Simulation summary

Bi1 In4 P2 Sb1 (Pm), Pm chemical order, 50% hetero-pairs
functional: DFT (r2SCAN)
cell volume per atom: 30.9 Å3/atom

Bi1 P2 S7 Tl2 (C2/c)
functional: DFT-PBEsol
cell volume per atom: 25.3 Å3/atom
experiment: volume = 25.30 Å³/atom (175 K, diffraction)